Calculated properties

| formula | space group | case | expt. | method | volume per atom [Å^3/atom] |
|---|---|---|---|---|---|
| Ra4YMn3O12 | R-3m, no. 166 | - | - | r2SCAN+U | 14 |
| NaGaTe2 | I-42d | - | - | r2SCAN+rVV10 | 33 |
| Mg6Se5S | C2/m, no. 12 | - | - | DFT (r2SCAN) | 20 |
| Hg2Zn5S5Se2 | R3m, no. 160 | under biaxial strain of +1.6% in the (0001) plane | - | MACE-MPA-0 (machine-learned potential) | 24 |
| InGeGaTe3 | I4mm, no. 107 | under biaxial strain of -1% in the (100) plane | - | r2SCAN+SOC | 28 |
| In5SbAs4 | I4/mmm | at 2 GPa | - | DFT (r2SCAN) | 23 |
| Mo2Te3 | C2/c, no. 15 | - | - | r2SCAN+rVV10 | 28 |
| ordered Sn0.1875Si0.8125 | R3m, no. 160 | - | - | DFT (PBEsol) | 22 |
| Ru3Si | Pmma, no. 51 | - | - | DFT (r2SCAN) | 13 |
| SrMg6Zn4 | P-6m2, no. 187 | - | - | OFR2 | 21 |
| CaEuCd2Pb2 | P3m1, no. 156 | - | - | DFT (r2SCAN) | 28 |
| Zr2NiSi2 | Immm | - | - | DFT (PBEsol) | 16 |
| TiSi3 | Cmcm | - | - | DFT (r2SCAN) | 15 |
| Mn2IrRh2PtAl2 | P-4m2, no. 115 | - | - | SevenNet-0 (machine-learned potential) | 14 |
| NaTiSe2 | I-4m2 | - | - | DFT (r2SCAN) | 25 |
| Na4WO5 | P-1 | - | - | DFT (r2SCAN) | 12 |
| InMoO4F | C2/m, no. 12 | - | - | DFT (r2SCAN) | 17 |
| InGaPSb | R3m, no. 160 | - | - | PET-OMat-S (machine-learned potential) | 28 |
| La2Pd5Sn | I4mm, no. 107 | - | - | DFT (r2SCAN) | 21 |
| Y2SnSe4 | C2/m, no. 12 | - | - | MACE-MPA-0 (machine-learned potential) | 30 |
| Y2IrGa8 | P4/mmm | - | - | DFT (r2SCAN) | 18 |
| Cu2ZnSiS4 | Pmn21 | - | volume 18.26 Å³/atom (296 K, diffraction) | DFT (r2SCAN) | 18 |
| ordered BBr1.5I1.5 | Pm, no. 6 | at p = 6 GPa | - | vdW-DF3-opt1 | 25 |
| Nb14PtGa | Cmmm, no. 65 | - | - | DFT (r2SCAN) | 18 |
| BaBi2O4 | C2/m | - | - | DFT (r2SCAN) | 22 |
| HfW2CrN2 | P4mm | - | - | DFT (PBEsol) | 12 |
| Mg2Hg2S3Te | Pmmm, no. 47 | - | - | SevenNet-l3i5 (machine-learned potential) | 22 |
| La2Ni4AlSi3 | P-4m2, no. 115 | - | - | DFT (r2SCAN) | 16 |
| monoclinic nickel diphosphide | - | - | volume 14.50 Å³/atom (diffraction) | DFT (r2SCAN) | 15 |
| Mg5IrAu2 | Pbam | - | - | DFT (r2SCAN) | 17 |
| BaTiS4 | C2/c, no. 15 | under biaxial strain of -2% in the (100) plane | - | MACE-MPA-0 (machine-learned potential) | 27 |
| ordered Hf0.5Ti0.5Ge2 | Amm2, no. 38 | under biaxial strain of +2.4% in the (001) plane | - | AM05 | 17 |